Pr7Pt3 [P63mc, hexagonal] | r²SCAN (remark: 4f levels left out) | calculated SOC-corrected band gap: 0.00 eV
NaCl-type GaTe | r²SCAN | calculated SOC-corrected band gap: 0.00 eV [measured: GaTe (C2/m): band gap = 1.66 eV (298 K)]
Hg0.743Cd0.257Te [F-43m], random alloy | HSE | calculated SOC-corrected band gap: 0.07 eV | calculated bandgap bowing coefficient b: 0.08 eV
Pt2Cu [Cmcm, orthorhombic] | r²SCAN | calculated SOC-corrected band gap: 0.00 eV
Pb4AsPCl2 [P2/m, monoclinic] | HSE | calculated SOC-corrected band gap: 0.00 eV
La6CoPt2Br3 [C2/m, monoclinic] | r2SCAN+rVV10 | calculated SOC-corrected band gap: 0.00 eV
Li4Cu3AcF12 [Im-3, cubic] | r2SCAN+U | calculated SOC-corrected band gap: 0.00 eV
BaAuSnGe2 [I4mm, tetragonal] | r²SCAN | calculated SOC-corrected band gap: 0.00 eV
NiPtSi [P4/nmm, tetragonal] | HSE | calculated SOC-corrected band gap: 0.00 eV [measured: NiPtSi (P-62m): band gap = 0 eV (metallic, no gap)]
TaVFe4 [F-43m, cubic] | r²SCAN | calculated SOC-corrected band gap: 0.00 eV
HfZrTiNi3PdAs4 [Pm, monoclinic] | HSE | calculated SOC-corrected band gap: 0.00 eV
MnPd6Sb2 [C2/m, monoclinic] | r²SCAN | calculated SOC-corrected band gap: 0.00 eV
Mg8PtSi2 [C2/m] | r²SCAN | calculated SOC-corrected band gap: 0.00 eV
Bi2NiSbO8 [Cmmm, orthorhombic] | r2SCAN+U | calculated SOC-corrected band gap: 0.00 eV
WNiRh6 [C2/m, monoclinic] | r²SCAN | calculated SOC-corrected band gap: 0.00 eV
YScAu4Ga2 [R-3m, rhombohedral] | r²SCAN | calculated SOC-corrected band gap: 0.00 eV